Simulation summary

| compound | symmetry | system | lab value | functional | remark | result |
|---|---|---|---|---|---|---|
| C4H16N10O6S | P-1 | - | - | r²SCAN+rVV10 | - | energy above hull 86 meV/atom; cohesive energy 4.23 eV/atom; density 1.73 g/cm³ |
| Zr(101̄0)/ZnSb₂O₆(101) interface | - | - | - | r²SCAN+rVV10 | - | shortest distance across 1.97 Å; interface dipole -1.95 eV |
| F₃Fe | #212 | - | F3Fe (R-3c): volume = 12.98 Å³/atom (diffraction) | r²SCAN+U | - | volume 14.9 Å³/atom |
| Cs₂Sb₂Ti | #72 | neutral antimony-site vacancy, vs. pure elements, 30 atoms/cell | - | DFT-LDA | doubtful: it includes the strain energy of another functional's geometry | formation energy 3.28 eV |
| rutile SnO2 | P42/mnm | In on Sn's site next to Sb on Sn's site | - | HSE06 hybrid DFT | - | binding energy (positive if they attract) (Fermi level at the valence band's top) -0.01 eV; binding energy (positive if they attract) (Fermi level at mid-gap) 0.53 eV; binding energy (positive if they attract) (Fermi level at the conduction band's bottom) 0.53 eV; binding energy (positive if they attract) (between neutral defects) 2.84 eV |
| HfSi₂TaW₂ | #42 | - | - | r2SCAN meta-GGA | - | density of states within about 0.4 eV of the Fermi level 0.622 states/eV per atom |
| Ag₂GeSSe₃Zn | #8 | - | - | CAM-B3LYP | - | computed smallest direct gap 3.480 eV |
| SSb₈Se₅Te₆ | #8 | - | - | r²SCAN+D3(BJ) | - | electron effective mass 0.18 m_e |
| NaAgCdS2 | P2/m | - | - | r²SCAN+rVV10 | - | formation energy -0.75 eV/atom |
| F₇Na₃Yb | #8 | - | - | r2SCAN meta-GGA | - | formation energy -3.11 eV/atom |
| BNi₃(111) surface | #62 | non-spin-polarized | - | r2SCAN meta-GGA | - | surface energy 2.58 J/m2 |
| Cl₆K₂Ta | #225 | - | - | r²SCAN+rVV10 | - | cohesive energy with spin-orbit coupling 3.89 eV/atom |